Within r2SCAN, MgPtO4H2 [C2/m] is found to have a heat of formation of -1.45 eV/atom.
Within r2SCAN, Hf2ZrRu3 [P-3m1] is found to have a heat of formation of -0.81 eV/atom.
AgGaSnO2 (silver gallium tin oxide) [Pca21] was studied in r²SCAN+rVV10, where its heat of formation equals -1.31 eV/atom.
Within r2SCAN, orthorhombic perovskite PbSrO3 is found to have a heat of formation of -1.91 eV/atom. In the lab, PbSrO3 (Pnma) shows a formation enthalpy of -949.4 kJ/mol, or -1.968 eV/atom (powder, 298.15 K, isoperibol solution calorimetry in 6M HCl).
BaLaFe2O6 (barium lanthanum iron oxide) [P4/mmm] was studied in MS-B86bl (remark: doubtful: it includes the strain energy of another functional's geometry), where its heat of formation equals -2.12 eV/atom.
Within optB88-vdW, Tl4IrS4 (thallium iridium sulfide) [C2/m] (remark: doubtful: it includes the strain energy of another functional's geometry) is found to have a heat of formation of -0.32 eV/atom.
KSbSe2 [P-1] was studied in PBE+D3, where its heat of formation equals -0.70 eV/atom.
Within PBEsol, YFe4Si2 (yttrium iron silicide) [Pnnm] is found to have a heat of formation of -0.53 eV/atom.
Within r²SCAN+rVV10, CdIBr [P3m1] is found to have a heat of formation of -0.86 eV/atom.
Within SOGGA, Ni4TiSi3 (nickel titanium silicide) [Cmm2] (remark: doubtful: it includes the strain energy of another functional's geometry) is found to have a heat of formation of -0.56 eV/atom.
Within r2SCAN, Nb6HfBaK3Rb3O21 [P1] is found to have a heat of formation of -2.87 eV/atom.
Within vdW-DF2, colquiriite AlCaLiF6 is found to have a heat of formation of -3.91 eV/atom.
Within PBEsol, Rb2Cd2SbBi [P4mm] is found to have a heat of formation of -0.35 eV/atom.
Within r²SCAN+SOC, intermetallic AgHfPd [P4/nmm] (remark: doubtful: it includes the strain energy of another functional's geometry) is found to have a heat of formation of -0.41 eV/atom.
La2CuSnSe5 (lanthanum copper tin selenide) [Cmc21] was studied in r²SCAN+rVV10, where its heat of formation equals -1.45 eV/atom.
MgLaPH2 [P4mm] was studied in r2SCAN, where its heat of formation equals -0.83 eV/atom.
CdPuO8Te2 [C2/m] was studied in r²SCAN+rVV10, where its heat of formation equals -1.72 eV/atom.
Within r2SCAN, IrGdBN [P4/nmm] is found to have a heat of formation of -1.25 eV/atom.
Within HSE06+D3, Hg4CdSe5 [I-4m2] is found to have a heat of formation of -0.36 eV/atom.
Within PBEsol, CaCd2Zn2S5 (calcium cadmium zinc sulfide) [R3m] is found to have a heat of formation of -0.91 eV/atom.
TmScIn2Te4 (thulium scandium indium telluride) [P2/m] was studied in r²SCAN+rVV10, where its heat of formation equals -1.04 eV/atom.
intermetallic RuIrZnGa [F-43m] was studied in r2SCAN, where its heat of formation equals -0.27 eV/atom.
K2TiRuF6 (potassium titanium ruthenium fluoride) [Fm-3m] was studied in r2SCAN (remark: doubtful), where its heat of formation equals -2.61 eV/atom.
C14H19NO5 [P-1] was studied in r²SCAN+rVV10, where its heat of formation equals -0.26 eV/atom.